| Compound | Symmetry | Case | Method | Result | observed |
|---|---|---|---|---|---|
| YPd$_{2}$Si$_{2}$ | I4/mmm, #139 | - | DFT (PBEsol) | DOS within ~0.2 eV of E$_{F}$ 0.498 states/eV per atom; G$_{Hill}$ 58.33 GPa; aggregate Young's modulus Y (VRH) 154.3 GPa; second-order elastic constant C$_{11}$ 212.0 GPa; second-order elastic constant C$_{12}$ 77.25 GPa; second-order elastic constant C$_{13}$ 127.9 GPa | - |
| TiVSi2 | P4/mmm | - | PBEsol+SOC | DOS within ~0.2 eV of E$_{F}$ 0.750 states/eV per atom; avg. Fermi velocity v$_{F}$ 2.811 10⁵ m/s | - |
| body-centered tetragonal In | - | (001)-plane biaxial strain: +1% | AM05 | DOS within ~0.2 eV of E$_{F}$ 0.451 states/eV per atom; avg. Fermi velocity v$_{F}$ 15.21 10⁵ m/s; intraband plasma frequency ω$_{p}$ (isotropic average) 10.59 eV; Drude ħω_p (ab-plane component) 10.70 eV; c-axis Drude plasma frequency 10.36 eV; ρ × λ (directional average) 7.172 10⁻¹⁶ Ω m² | unstrained In (I4/mmm): plasma energy 10.9 eV (unrestricted Drude plus two-Lorentz fit) |
| L12 PdCu$_{3}$ | - | (001)-plane biaxial strain: -1.5% | revPBE | DOS within ~0.2 eV of E$_{F}$ 0.365 states/eV per atom; avg. Fermi velocity v$_{F}$ 7.090 10⁵ m/s | - |